lacunar spinel V4GaS8 in F-43m, no. 216 / PBE0 / computed Eg^dir: 1.83 eV; vs experimental value: band gap 0.2 eV (single crystal, 300 K, extrapolation of the optical conductivity edge)